{"formula": "Na2MgGeS4", "sg": "Pc", "xc": "r²SCAN+rVV10", "volume [Å³/atom]": 22}
{"formula": "NbS2Cl2", "sg": "C2/m", "xc": "r²SCAN+rVV10", "lowest optical vibration at Γ [cm⁻¹]": 95, "highest vibration at Γ, with the longitudinal shift [cm⁻¹]": 599}
{"formula": "wurtzite ZnO", "sg": "P63mc", "case": "-2.4% biaxial strain in the (0001) plane", "xc": "DFT (PBEsol)", "volume [Å³/atom]": 12, "experiment": "unstrained ZnO (P63mc): volume 11.90 Å³/atom (298 K, diffraction)"}
{"formula": "Na4CoO3", "sg": "Cc", "xc": "DFT (PBE)", "volume [Å³/atom]": 15, "experiment": "volume 14.67 Å³/atom (diffraction)"}
{"formula": "CsLi2As", "sg": "R-3m", "xc": "r²SCANh", "computed band gap [eV]": 1.3}
{"formula": "MgCaO2", "sg": "R-3m", "xc": "PET-OMAD-S (machine-learned potential)", "shear modulus (Hill average) [GPa]": 84.19, "Young's modulus (Hill average) [GPa]": 207.5, "elastic constant C11 [GPa]": 233.7, "elastic constant C12 [GPa]": 79.18, "elastic constant C13 [GPa]": 67.38, "elastic constant C33 [GPa]": 267.9}
{"formula": "Ti2TaGe2", "sg": "P4/mbm", "case": "element: Ge", "xc": "PBEsol, harmonic", "root-mean-square displacement of Ge along one axis at 298 K by PBEsol [Å]": 0.060}
{"formula": "TiSiC2", "sg": "P-4m2", "case": "ε_biax = -1% in the (110) plane", "xc": "DFT (PBEsol)", "strain normal to the (110) plane [%]": 1.238}